DFT results

Within DFT-PBEsol, scheelite calcium tungstate is found to have a Voigt–Reuss–Hill shear modulus of 28.72 GPa, a Young's modulus (Voigt–Reuss–Hill average) of 77.10 GPa, an elastic stiffness coefficient c11 of 142.8 GPa, an elastic stiffness coefficient c12 of 70.71 GPa, an elastic stiffness coefficient c13 of 45.89 GPa and an elastic stiffness coefficient c33 of 128.5 GPa. When CaWO4 (I41/a) is measured, the shear modulus is 37.4 GPa (scheelite, single crystal, 298 K, isotropic average), the Young's modulus is 96 GPa, the C11 is 141 GPa (scheelite, single crystal, 298 K), the C12 is 65.2 GPa (1.5 K, ultrasound velocities), the C13 is 56.17 GPa (300 K, ultrasound velocities) and the C33 is 130.2 GPa (300 K, ultrasound velocities).
Within DFT-r2SCAN, V3Rh on GaP(001) is found to have an energy per unit interface area of 0.14 J m⁻².
Within DFT-r2SCAN, monoclinic Ba2V2O7 (barium pyrovanadate) (C2/m) is found to have a formation energy of -3.0 eV/atom.
Within DFT-r2SCAN, cubic LaMg3 intermetallic (Fm-3m) is found to have a ratio of absorption cross-section to particle volume for a small sphere suspended in water at wavelengths of 400 to 700 nm of 16 μm²/μm³ and a ratio of absorption cross-section to particle volume for a small sphere suspended in water at wavelengths of 700 to 1350 nm of 5.0 μm²/μm³.
Within r²SCAN+rVV10, Cs2PrSmSe4 (P2/m) is found to have a formation energy of -2.0 eV/atom.
monoclinic sodium nickel oxide (biaxial ε_∥ = +1.5%, (001) plane) was studied in r²SCAN+rVV10 (remark: doubtful: the gap is so narrow that the bands may be crossed or inverted), where its calculated E_g equals 0.1 eV.
Ni3In2Se2 (R-3m) was studied in DFT-r2SCAN, where its lattice constant a equals 5.417 Å, its c lattice constant equals 14.16 Å, its density equals 7.801 g/cc, its mean nearest-neighbor separation equals 2.411 Å, its shortest Ni–X distance (X in the first shell) equals 2.267 Å and its distance from Ni to its farthest first-shell neighbor equals 2.267 Å. When Ni3In2Se2 (R-3m) is measured, a = 5.416, c = 14.202 Å (powder X-ray diffraction).
Within DFT-r2SCAN, monoclinic V8MoTc2 intermetallic (C2/m) is found to have a density of 7.80 g/cc, an energy above the convex hull of competing phases of 3 meV per atom, a cohesive energy E_c of 5.30 eV/atom and a D(E_F) of 0.91 per eV per atom.
tetragonal ordered Ta2Se0.5S0.5 (P4mm) was studied in r²SCAN+rVV10, where its K_0 equals 92 GPa.
Within r²SCAN+rVV10, LiBaScCl6 (P-31c) is found to have a 5p-projected electron count per Ba site in the occupied bands of 6.0, a centroid of the occupied Ba 5p PDOS (E_VBM = 0) of -10.40 eV, a 3d-projected electron count per Sc site in the occupied bands of 1.5, a 3p-projected electron count per Cl site in the occupied bands of 5.6 and a centroid of the occupied Cl 3p PDOS (E_VBM = 0) of -1.10 eV.
tetragonal Mg5Ga3 intermetallic (I4/mcm) was studied in DFT-r2SCAN, where its bare Drude plasma energy equals 5.34 eV, its position of the lowest plasmon resonance equals 12.70 eV, its −Re(ε)/Im(ε) at a wavelength of 633 nm equals 1.3, its opaque-surface solar absorptance α_sol equals 21 %, its T_vis of a 10 nm film equals 18 % and its width of the hyperbolic frequency range equals 0.00 eV.
The (110) surface of rutile VO2 (P42/mnm) (6.4 Å film) was studied in PBEsol+SOC, where its work function Φ equals 5.3 eV. In the lab, VO2 (P21/c) shows a work function of 4.81 eV.
Within r²SCAN+rVV10 with HSE06 band edges, a Tb vacancy (VTb) in monoclinic cesium terbium dysprosium sulfide Cs3Tb2DyS6 (C2/m) (at the defect's most favorable μ limit) (remark: further charges may be stable) is found to have a formation energy with the Fermi level at midgap of 3.16 eV.
Within DFT-r2SCAN, the (001) surface of YMnRuGe2 (I-4m2) (ending in Y over Ge) is found to have a work function Φ of 2.8 eV.
YCrO4F (C2/m) was studied in DFT-r2SCAN, where its energy above the convex hull equals 4 meV per atom, its cohesive energy E_c equals 5.70 eV/atom and its density equals 3.56 g/cc.
monoclinic TiTe2S (P21/m) was studied in r²SCAN+D3(BJ), where its lattice constant a equals 5.412 Å, its length of lattice vector b equals 3.642 Å, its c lattice constant equals 9.847 Å, its density equals 5.848 g/cc, its mean nearest-neighbor separation equals 2.565 Å and its lattice angle β of the conventional cell equals 101.3 degrees.
The (010) surface of LiCNS (Pnma) (7.3 Å film) was studied in vdW-DF3-opt2 (remark: doubtful: the cells may differ in a second way, such as a distortion that only some of them made, so their differences needn't come from the stated change), where its calculated E_g equals 4.2 eV.
Within DFT-r2SCAN, Ba3Ga3Si (Imm2) is found to have an rms Fermi velocity of 2.67 10⁵ m/s, an a-axis plasma frequency of 2.05 eV, a Drude plasma frequency for E ∥ b of 1.66 eV and a plasma frequency for light polarized along c of 0.67 eV.
Cs2SnCl2I2 (I4/mmm) (+1.6% biaxial strain in the (100) plane) was studied in HISS+SOC (remark: without LO-TO splitting), where its top zone-centre optical mode equals 112 cm⁻¹.
monoclinic lead tin copper selenide PbSnCuSe3 (P21/m) was studied in OFR2, where its calculated E_g equals 0.0 eV.
Within DFT-r2SCAN, monoclinic Ir3Te4S2 (C2/m) is found to have a calculated E_g of 0.0 eV.
Within DFT-r2SCAN, BaHgS2 (Pmc21) is found to have a largest eigenvalue of κ_lat (r2SCAN, phonon BTE, T = 300 K) of 1.26 W/(m·K) and a r2SCAN gain in phonon thermal conductivity at 300 K with all elements monoisotopic of 0.5 %.
Within DFT (LDA), cubic TiIrZn2 intermetallic (F-43m) is found to have a volume per atom of 14 A^3/atom.
Li2NiMn2TiO8 (C2/m) was studied in DFT-HSE06, where its calculated E_g equals 2.6 eV.